Simulation summary

At the DFT (r2SCAN) level, ScZrRu2 (Fm-3m) shows a net magnetic moment of 0.00 μB per atom.
At the DFT (r2SCAN) level, Tc2P3 (C2/m) shows a shortest distance between two atoms of 2.236 Å.
At the hybrid DFT (HSE06) level, Ca4Mn3O10 (Pbca) shows a sizes of the largest moments within atomic spheres (Mn) of 2.56 μB.
At the DFT-PBEsol level, WC-type RuB (+1% equibiaxial strain in (10-10)) shows a lowest optical phonon at the zone centre (negative if imaginary) of 536.9 cm⁻¹.
At the r2SCAN+rVV10 with HSE06 band edges level, F_Se in bulk Janus 3R-MoSeS shows a unpaired electrons (charge +1) of 0.00, a unpaired electrons (charge 0) of 1 and a unpaired electrons (charge -1) of 0.00.
At the hybrid DFT (HSE06) level, Mg2BN2Cl (R-3m) shows a calculated band gap of 4.36 eV.
According to DFT (r2SCAN), Ti5Co4Ag (P4/mmm) has a reflectance (450 nm) of 51 %, a reflectance (550 nm) of 46 %, a reflectance (633 nm) of 46 % and a reflectance (650 nm) of 47 %.
According to r2SCAN+rVV10, amorphous (In2O3)0.316(ZnO)0.342(ZrO2)0.342 (remark: a learned potential made the glass) has a density of 6.11 g/cm³.
According to QSGW, KTlBiF6 (Pmmm) has a calculated band gap of 5.41 eV.
At the r2SCAN with HSE06 band edges level, a Ni3Mo gate on SiO2 (remark: a learned potential made the glass; doubtful) shows a hole barrier of 4.851 eV.
According to r2SCAN shifted to the HSE06 gap, YAg3Sc2Se6 (C2/m) has a refractive index at long wavelengths of 2.82, an electronic permittivity of 7.94, a refractive index at 589 nm of 3.14, a birefringence at long wavelengths of 0.108, a birefringence at 589 nm of 0.200 and an onset of direct absorption at 1 per μm of 2.58 eV.
According to DFT (r2SCAN), RuAgAs (P4/nmm) has an interband ε2 (3 eV) of 11 and an interband ε2 (5 eV) of 8.9.
At the r2SCAN with HSE06 band edges level, Va_Au in AuSbO3 (C2/m) (in equilibrium with the competing phases the host would decompose into) (remark: further charges may be stable; The perfect crystal gains by a distortion that a defect or a carrier set off in another calculation, so it is probably unstable at 0 K, and these numbers are for the undistorted form) shows a formation energy with Fermi level in mid gap of -0.04 eV.
At the r2SCAN+rVV10 level, Ba3AlP3 (Cmce) (T = 300 K) shows a frequency below which heat is carried in 100 nm grains (50%) of 36 cm-1 and a frequency below which heat is carried in 100 nm grains (90%) of 90 cm-1.
At the r2SCAN+SOC level, holes in YZnPO (R-3m) shows a Seebeck coefficient at 300 K (doping 1e+18 per cm³) of 519 μV/K, a Seebeck coefficient at 300 K (doping 1e+19 per cm³) of 325 μV/K, a Seebeck coefficient at 300 K (doping 1e+20 per cm³) of 147 μV/K and a Seebeck coefficient at 300 K (doping 1e+21 per cm³) of 23 μV/K.
According to phonons alone in r2SCAN, at 300 K, Zr2V2C3 (C2/m) has a mean free path of electrons at 300 K in r2SCAN, with any correction for spin-orbit coupling of 7.2 nm and a phonon-limited resistivity at 300 K in r2SCAN, with any correction for spin-orbit coupling of 37.23 μΩ cm.
According to r2SCAN+rVV10, Ba3Dy2Zn2As2O5 (P4_2/mnm) has a formation energy of -2.55 eV per atom.
At the DFT (r2SCAN) level, Y2Zn17 (R-3m) shows a formation energy of -0.29 eV per atom. In the lab, it shows a formation enthalpy of -533 kJ/mol (298 K, Zn vapour pressure).
At the DFT (r2SCAN) level, ZrTaGa (Ima2) shows a field gradient Vzz (Zr) of 3.80 ×10²¹ V/m², a field gradient's asymmetry (Zr) of 0.86, a quadrupole coupling size (Zr) of 16.2 MHz, a highest NQR line (Zr) of 4.38 MHz, a field gradient Vzz (Ta) of 11.8 ×10²¹ V/m² and a field gradient's asymmetry (Ta) of 0.77.
According to r2SCAN+U, YbU(BO3)2 (R-3) has a calculated whole band gap of the insulating spin of 3.22 eV.
According to hybrid DFT (HSE06), the (100) surface plane of SrCoRuGe2 (I-4m2) (d_slab = 4.1 Å) has a calculated band gap of 0.00 eV.
According to DFT (r2SCAN), GdCoSnH2 (P6_3/mmc) has a site moments (Gd) of 6.98 μB and a site moments (Co) of 0.43 μB.
According to r2SCAN+rVV10, an Ir(001) coating on CoO-terminated delafossite-structured PtCoO2(01−11) has a work of separation of 3.05 J/m², a work of adhesion (at most twice the metal's surface energy) of 3.05 J/m², a contact angle of 98 degrees and a spacing of 1.34 Å.
According to hybrid DFT (HSE06), the (100) surface of Ag2HgSnTe2Se2 (C2) (ending in half a plane of Ag over Te, from the bulk band edges) has a surface electron affinity of 4.77 eV.